Computed values

Calculations on chromium niobium selenide (Cr3Nb5Se20) (P1) with r2SCAN+rVV10 yield an energy above hull of 12 meV/atom, a cohesive energy of 4.33 eV/atom, a states at Fermi level of 0.16 per eV per atom, an unenhanced Sommerfeld coefficient of 10.4 mJ/(mol K²) and a density of 5.94 g/cm³.
Experimentally, CoSi (P213) has a linear thermal expansion coefficient of 10.4 10⁻⁶/K (300 K, dilatometry), a heat capacity of 10.6 cal/(mol K) (293 K) and a standard entropy of 10.3 cal/(mol K) (single crystal, 298 K). With r2SCAN, we obtain for B20 CoSi (P2_13) a lowest optical phonon at the zone centre (negative if imaginary) of 207.8 cm⁻¹, a mean linear thermal expansion coefficient at 300 K of 8.221 10⁻⁶/K, a mean Grüneisen parameter at 300 K of 1.848, a heat capacity at constant pressure at 300 K of 42.50 J/(mol K) and an entropy at 298.15 K of 39.54 J/(mol K).
With r2SCAN, we obtain for Y3Cr8Al28 intermetallic (C2/m) an energy above hull of 53 meV/atom, a cohesive energy of 3.85 eV/atom, a states at Fermi level of 0.36 per eV per atom, an unenhanced Sommerfeld coefficient of 33.1 mJ/(mol K²) and a density of 3.75 g/cm³.
Calculations on silver bismuth sulfide (AgBi6S9) (C2/m) with r2SCAN+rVV10 yield an energy above hull of 46 meV/atom, a cohesive energy of 3.26 eV/atom, a states at Fermi level of 0.13 per eV per atom, an unenhanced Sommerfeld coefficient of 4.8 mJ/(mol K²), a density of 6.83 g/cm³ and a formation energy with spin-orbit coupling of -0.290 eV/atom.
Calculations on Cu6Sn5 with 2 of 12 Cu atoms replaced by Fe with r2SCAN yield a volume change on forming from the elements of -6.35 %, a heat of formation of -0.0168 eV/atom and an energy above competing phases of 0.030 eV/atom.
Calculations on Li4Sr3Ge2N6 (C2/m) with r2SCAN, quasi-harmonic to first order, at constant pressure, with the electrons' part, if any yield a heat capacity at constant pressure at 300 K by r2SCAN of 296 J/(mol K).
Experiment gives Au0.5Ag0.5 (alloy, Fm-3m) a linear thermal expansion coefficient of 16.4 10⁻⁶/K (273 to 373 K, weighing in water at several temperatures). Calculations on AuAg intermetallic (P-6m2) with PET-OMAD-S (machine-learned potential) yield a lowest optical phonon at the zone centre (negative if imaginary) of 63.41 cm⁻¹, a mean linear thermal expansion coefficient at 300 K of 11.72 10⁻⁶/K, a thermal expansion coefficient across the c axis at 300 K of 24.21 10⁻⁶/K, a thermal expansion coefficient along the c axis at 300 K of -13.25 10⁻⁶/K, a mean Grüneisen parameter at 300 K of 2.039 and a heat capacity at constant pressure at 300 K of 49.82 J/(mol K).
With r2SCAN, we obtain for Ni3Pt2Ga2 intermetallic (C2/m) an energy above hull of 114 meV/atom, a cohesive energy of 4.75 eV/atom, a states at Fermi level of 0.62 per eV per atom, an unenhanced Sommerfeld coefficient of 10.15 mJ/(mol K²), a density of 12.88 g/cm³ and a formation energy with spin-orbit coupling of -0.309 eV/atom.
Calculations on lanthanum cobalt gold nitride (La5CoAu2N) (Cmc2_1) with r2SCAN yield an energy above hull of 70 meV/atom, a cohesive energy of 4.72 eV/atom, a states at Fermi level of 0.66 per eV per atom, an unenhanced Sommerfeld coefficient of 14.04 mJ/(mol K²), a density of 7.85 g/cm³ and a formation energy with spin-orbit coupling of -0.728 eV/atom.
With PBEsol+DMFT, we obtain for cobalt nickel arsenide (CoNiAs) (F-43m) an electronic heat capacity coefficient γ of 8.235 mJ/(mol K²).
Calculations on B19 VPt (-1.6% uniaxial strain along [010]) with PBEsol+DMFT yield an electronic heat capacity coefficient γ of 6.502 mJ/(mol K²).
Calculations on calcium palladium boride (Ca2Pd6B) (Fm-3m) with r2SCAN yield an energy above hull of 0.0 meV/atom, a cohesive energy of 4.58 eV/atom, a states at Fermi level of 0.21 per eV per atom, an unenhanced Sommerfeld coefficient of 4.50 mJ/(mol K²) and a density of 8.46 g/cm³.
With r2SCAN, we obtain for Hf2TiNiPd3As4 (Pm) an energy above hull of 13 meV/atom, a cohesive energy of 4.97 eV/atom, a states at Fermi level of 0.09 per eV per atom, an unenhanced Sommerfeld coefficient of 2.3 mJ/(mol K²), a density of 9.62 g/cm³ and a formation energy with spin-orbit coupling of -0.804 eV/atom.
With r2SCAN, we obtain for Hf2Ni3CuAl2 (P3m1) an energy above hull of 0.0 meV/atom, a cohesive energy of 5.31 eV/atom, a states at Fermi level of 0.29 per eV per atom, an unenhanced Sommerfeld coefficient of 5.44 mJ/(mol K²), a density of 9.38 g/cm³ and a formation energy with spin-orbit coupling of -0.593 eV/atom.
Calculations on BiAlO3 (R-3) with r2SCAN+rVV10 yield an isochoric heat capacity (50 K) of 16.0 J/(mol K), an isochoric heat capacity (100 K) of 35.0 J/(mol K), an isochoric heat capacity (200 K) of 69.0 J/(mol K), an isochoric heat capacity (298 K) of 90.5 J/(mol K), an isochoric heat capacity (600 K) of 114.0 J/(mol K) and an isochoric heat capacity (1000 K) of 120.5 J/(mol K).
Calculations on Ti4SiN3 (P6_3/mmc) (element: Si) with r2SCAN, harmonic yield a ratio of the lowest phonon gap's upper edge to its lower (1 if there is no gap) by r2SCAN of 1.07, a zero-point energy by r2SCAN of 68.2 meV per atom, a vibrational entropy at 298 K by r2SCAN of 134.4 J/(mol K), a mean frequency of Si's vibrations by r2SCAN of 239 cm⁻¹, a mean force constant of Si by r2SCAN of 114 N/m and a root-mean-square displacement of Si along one axis at 0 K by r2SCAN of 0.0559 Å.
With r2SCAN+U, quasi-harmonic to first order, at constant pressure, with the electrons' part, if any, we obtain for molybdenum oxide (Mo2O3) (R-3c) a heat capacity at constant pressure at 300 K by r2SCAN+U of 96.0 J/(mol K).
Calculations on V3PdAu (I4mm) with r2SCAN yield an energy above hull of 0.0 meV/atom, a cohesive energy of 4.49 eV/atom, a states at Fermi level of 0.77 per eV per atom, an unenhanced Sommerfeld coefficient of 9.10 mJ/(mol K²), a density of 10.38 g/cm³ and a formation energy with spin-orbit coupling of -0.194 eV/atom.
Calculations on barium copper zinc silicide (BaCuZnSi2) (I-4m2) with r2SCAN yield an energy above hull of 49 meV/atom, a cohesive energy of 3.65 eV/atom, a states at Fermi level of 0.31 per eV per atom, an unenhanced Sommerfeld coefficient of 3.65 mJ/(mol K²) and a density of 5.48 g/cm³.
Calculations on the (010) surface of Co4Ni (Immm) (5.2 Å film) with PBEsol+DMFT yield an electronic heat capacity coefficient γ of 160.40 mJ/(mol K²).
With PBEsol+DMFT, we obtain for Cr2Co3Ir3 intermetallic (Fmmm) an electronic heat capacity coefficient γ of 43.384 mJ/(mol K²).
Calculations on MnPd6Al5 intermetallic (Cmmm) with r2SCAN yield an energy above hull of 25 meV/atom, a cohesive energy of 4.65 eV/atom, a states at Fermi level of 0.32 per eV per atom, an unenhanced Sommerfeld coefficient of 8.9 mJ/(mol K²) and a density of 7.99 g/cm³.
With r2SCAN+rVV10, we obtain for amorphous Ge32As7Se61 (remark: a learned potential made the glass) a vibrational entropy at 300 K of 4.77 k_B per atom and a zero-point energy of 28.3 meV/atom.
With PBEsol+DMFT, we obtain for molybdenum germanide (MoGe) (P2_13) an electronic heat capacity coefficient γ of 3.980 mJ/(mol K²).
With r2SCAN+rVV10, we obtain for ordered CdTe0.875Se0.125 (F-43m) a vibrational entropy (50 K) of 21.0 J/(mol K), a vibrational entropy (100 K) of 44.4 J/(mol K), a vibrational entropy (200 K) of 75.2 J/(mol K), a vibrational entropy (298 K) of 94.4 J/(mol K), a vibrational entropy (600 K) of 128.8 J/(mol K) and a vibrational entropy (1000 K) of 154.2 J/(mol K).
With r2SCAN+rVV10, we obtain for yttrium silver tin selenide (YAg2Sn3Se6) (C2/m) an energy above hull of 60 meV/atom, a cohesive energy of 3.80 eV/atom, a states at Fermi level of 0.31 per eV per atom, an unenhanced Sommerfeld coefficient of 8.8 mJ/(mol K²), a density of 6.38 g/cm³ and a formation energy with spin-orbit coupling of -0.688 eV/atom.
With a learned potential, harmonic, at constant volume, without any electrons' part, on a structure that the potential relaxed and DFT didn't, we obtain for Sr(CF4)6(PF6)2 (R-3) a harmonic heat capacity at 298 K by a learned potential of 725 J/(mol K).
With r2SCAN, we obtain for Zr6Co23 (Fm-3m) a vibrational entropy (50 K) of 44 J/(mol K), a vibrational entropy (100 K) of 218 J/(mol K), a vibrational entropy (200 K) of 571 J/(mol K), a vibrational entropy (298 K) of 829 J/(mol K), a vibrational entropy (600 K) of 1314 J/(mol K) and a vibrational entropy (1000 K) of 1676 J/(mol K).
Calculations on nickel tantalum oxide (Ni4Ta2O9) (P-3c1) with r2SCAN+U yield an isochoric heat capacity (50 K) of 36 J/(mol K), an isochoric heat capacity (100 K) of 112 J/(mol K), an isochoric heat capacity (200 K) of 228 J/(mol K), an isochoric heat capacity (298 K) of 288 J/(mol K), an isochoric heat capacity (600 K) of 348 J/(mol K) and an isochoric heat capacity (1000 K) of 364 J/(mol K).
Calculations on CrPd3Au2 (Cmmm) with r2SCAN yield an energy above hull of 1 meV/atom, a cohesive energy of 3.93 eV/atom, a states at Fermi level of 0.78 per eV per atom, an unenhanced Sommerfeld coefficient of 10.98 mJ/(mol K²), a density of 13.49 g/cm³ and a formation energy with spin-orbit coupling of -0.170 eV/atom.
With PBEsol+DMFT, we obtain for the (001) surface plane of scandium nickel germanide (ScNi2Ge3) (I4/mmm) (11.9 Å film) an electronic heat capacity coefficient γ of 12.258 mJ/(mol K²).
With r2SCAN, we obtain for Ta4BAs (P4/mcc) an energy above hull of 105 meV/atom, a cohesive energy of 7.31 eV/atom, a states at Fermi level of 0.34 per eV per atom, an unenhanced Sommerfeld coefficient of 4.86 mJ/(mol K²), a density of 14.82 g/cm³ and a formation energy with spin-orbit coupling of -0.505 eV/atom.